Tables give the electron affinity of lutetium as 0.24 eV.

The element platinum has an electron affinity of 2.13 eV.